NaUF6 (R-3): theory against experiment

Lattice constant c. Calculations give 7.741 Å with PBEsol. In the lab it is 15.746 Å (single crystal, 100 K, single-crystal X-ray diffraction).

Lattice constant a. Calculations give 7.3 Å with PBEsol. Experiment gives 5.41 Å (single crystal, 100 K, single-crystal X-ray diffraction).